First-principles data

Compound; Space group; Case; Method; Remark; Calculated band gap [eV]; observed
AlSb; -; at 6 gigapascals; hybrid DFT (HSE06); -; 1.5; AlSb (F-43m) at ambient pressure: band gap 1.58 eV (indirect)
Fr6PtS2; P-3m1; -; r²SCAN+rVV10; -; 1.5; -
ordered Sn0.25Si0.75; P-4m2; uniaxially strained by -1.6% along [100]; hybrid DFT (HSE06); -; 0.6; -
ordered In0.25Ga0.25Al0.5P; Pm; -; GW (G0W0@PBEsol); -; 2.0; -
CsAgO; I4/mmm; -; hybrid DFT (HSE06); -; 2.8; -
orthorhombic GeSe; -; 2D form, 1-layer slab; HSE06@PBE; -; 1.6; GeSe (Pnma): band gap 1.26 eV (nanostructure, 4 layers, diffuse reflectance)
LiAgI2; R-3m; -; hybrid DFT (HSE06); -; 3.3; -
Li5AgAs2; P-4m2; -; hybrid DFT (HSE06); -; 1.5; -
Ca4TeSe3; Pm-3m; -; DFT (PBEsol); -; 1.7; -
Li2MoO4; Pc; non-spin-polarized; DFT (r2SCAN); -; 4.7; -
Nowotny–Juza LiZnP; -; uniaxial [001] strain of -1.5%, laterally clamped; PBE0; -; 2.5; unstrained LiZnP (half-Heusler, F-43m): band gap 2.04 eV
LiTbCr2O8; P-4n2; -; hybrid DFT (HSE06); 4f levels left out; 3.9; -
UNiSb2; P4/nmm; -; r²SCAN+rVV10; -; 0.0; -
NbNF2; P4mm; -; hybrid DFT (HSE06); -; 2.2; -
MgZn3O4; P3m1; -1% biaxial strain in the (0001) plane; DFT-LDA; -; 1.1; Mg0.25Zn0.75O (alloy, wurtzite, P63mc): band gap 3.8 eV (film, 300 K, optical absorption)
SrAl2; I41/amd; -; DFT (r2SCAN); -; 0.0; -
MgCrO4; Cmcm; -; hybrid DFT (HSE06); -; 3.8; -
CeReN3; Pm-3m; -; DFT (r2SCAN); -; 0.0; -
high-pressure rhombohedral KO3Cl; -; -; GW (G0W0@PBE); -; 8.6; KO3Cl (P21/m): band gap 8.0 eV (reflection and photoemission yield spectra)
ZnSe2O5; Pbcn; -; DFT (r2SCAN); -; 3.5; -
KLaTe2; R-3m; -; GW (G0W0@PBEsol); -; 2.5; -
BaAg2ZrSe4; I222; -; hybrid DFT (HSE06); -; 1.4; -
Ba2RuH4; P42/mnm; -; r²SCANh; -; 2.1; -
AlOBr; Pmmn; -; hybrid DFT (HSE06); -; 5.5; -
hexagonal La2O3; P-3m1; -1.2% biaxial strain in the (0001) plane; HSE06@PBE; -; 5.8; unstrained La2O3 (P-3m1): band gap 6.0 eV (indirect, approximate)
RbCON4H; P-1; -; hybrid DFT (HSE06); -; 5.2; -
RbCaAs; P4/nmm; -; DD-r²SCANH with spin-orbit coupling; -; 2.8; -
Rb2PbO3; Cmc21; -; hybrid DFT (HSE06); -; 2.7; -
SeOBr2; Cm; -; hybrid DFT (HSE06); -; 3.2; -
BaB2P4; C2; -; DD-r²SCANH with spin-orbit coupling; -; 2.1; -
B2 NiAl; -; -; RPBE; -; 0.0; band gap 0 eV (CsCl structure, metallic, no gap)
KTlO2; R-3m; -; hybrid DFT (HSE06); -; 2.1; -